How well do first-principles methods describe CrB-type CaSi?

Heat capacity at 300 K. Calculations give 46.36 J/(K mol CaSi) with PET-OMAD-S (machine-learned potential), 46.92 J/(K mol CaSi) with DFT-PBEsol and 46.8 J/(K mol CaSi) with DFT-r2SCAN. In the lab it is 46.42 J/(mol K) (heat capacity, orthorhombic, 298.15 K).

Melting point. Calculations give 1595 K with DFT-r2SCAN and 1504 K with DFT-PBEsol. Measurements give 1597 K (handbook value).

Volume. Calculations give 24.41 Å³/atom with RPBE, 22.25 Å³/atom with DFT (LDA), 23.78 Å³/atom with PET-MAD-S 1.6 (machine-learned potential), 23.74 Å³/atom with DFT-HSE06, 23.71 Å³/atom with SevenNet-0 (machine-learned potential), 23.07 Å³/atom with DFT-PBEsol, 22.78 Å³/atom with PBE+D3(BJ), 23.7 Å³/atom with DFT-r2SCAN, 23.52 Å³/atom with revTPSS, 23.77 Å³/atom with DFT-PBE, 23.14 Å³/atom with PBE+D3, 23.5 Å³/atom with r²SCAN+rVV10, 23.6 Å³/atom with MACE-MPA-0 (machine-learned potential) and 23.79 Å³/atom with PET-OMat-S (machine-learned potential). Measurements give 24.22 Å³/atom (diffraction).